With DFT-r2SCAN, we obtain for Ta4BTe5 (#12) an elastic constant C44 of 44.9 GPa, an elastic constant C55 of 37.1 GPa, an elastic constant C66 of 46.2 GPa, an elastic constant C15 of -1.7 GPa, an elastic constant C25 of -11.9 GPa and an elastic constant C35 of -15.6 GPa.
Calculations on Mg2SnSiAs4 (#82) (T = 300 K) with r²SCAN+rVV10 yield a 100 × F_cubic/F_harmonic at classical thermal displacements of 18, a four-phonon share of heat-carrying phonon scattering in per cent of 10 and a Wigner coherence term as a percentage of total κL of 0.00.
Calculations on TaCoRuIr (#47) with DFT-r2SCAN yield a L* value of 81, a CIELAB a* of -1, a b* value of -1 and a CIELAB chroma of 2.
As measured, ZnGa2Se4 (defective stannite, I-42m) has a band gap of 2.44 eV (single crystal, 0 K, temperature-dependent optical absorption). With mBJ, we obtain for ZnGa2Se4 (P-42m) a calculated Eg (direct) of 2.218 eV.
With DFT-r2SCAN, we obtain for MgAl2SnO6 (#146) an ε∞ of 3.40, an ε_ion of 7.21, a RI of 1.84, a double refraction of 0.038, a sub-gap reflectivity R of 0.088 and an αel of 10.3 Å³ per formula unit.
With DFT-r2SCAN, we obtain for Na2Cr2TiSe6 (C2/m) a me*[100] of 1.4 m_e, an electron effective mass along b of 1.7 m_e and an electron effective mass perpendicular to the ab plane of 6.6 m_e.
Calculations on lithium cyanide (#62) with DFT-HSE06 yield a calculated electronic band gap of 7.41 eV.
Calculations on Fr4BeBi2 (#166) with r²SCAN+rVV10 shifted to the HSE06 gap yield a calculated onset energy in excess of the band gap Eg of 0.89 eV, a direct-transition absorption onset at α = 10 × 10⁴ cm⁻¹ of 2.09 eV, a direct absorption coefficient at 589 nm of 11 per μm and a theoretical maximum power conversion efficiency of a 0.5 μm thick solar cell from direct absorption of 11.1 %.
With DFT-HSE06, we obtain for the (12-32) surface of In3CrF6 (R-3) (ending in In over F (out of InF2), F, InF (out of InF2), 2 F and F, from the bulk band edges) a surface ionization potential of 5.23 eV.
Calculations on YHfIn (#129) with DFT-r2SCAN yield a nearest-neighbour Hf–In distance of 3.07 Å and a nearest-neighbour Y–In distance of 3.16 Å.
With DFT-r2SCAN, we obtain for potassium tricyanomethide (#2) a calculated Eg (direct) of 4.18 eV.
Calculations on VMnFe6 (#200) with r²SCAN+SOC yield a m_orb(V) for M ∥ a of -0.028 Bohr magnetons and a m_orb(Fe) for M ∥ a of 0.040 Bohr magnetons.
With DFT-r2SCAN, we obtain for ordered Mg0.25Zn0.75Al3 (#123) a L* value of 95, a CIELAB a* of -1, a b* value of -1 and a CIELAB chroma of 2.
Calculations on Cu2InGaTe4 (#121) (T = 300 K) with r²SCAN+rVV10 yield a frequency at 50% cumulative lattice thermal conductivity of 32 cm-1 and a frequency at 90% cumulative lattice thermal conductivity of 73 cm-1.
Calculations on LiYSe2 (#166) with GW (G0W0@r²SCAN) yield a calculated Eg (direct) of 4.27 eV, a QP renormalization factor Z_VBM of 0.78, a quasiparticle residue at the bottom of the conduction band of 0.80, a calculated Eg^SOC of 2.97 eV and a calculated minimum direct band gap with spin-orbit coupling of 4.20 eV.
Calculations on LaPt3Al2 (P6/mmm) with DFT-r2SCAN yield a nearest-neighbour Pt–Al distance of 2.56 Å and a nearest-neighbour La–Al distance of 3.26 Å.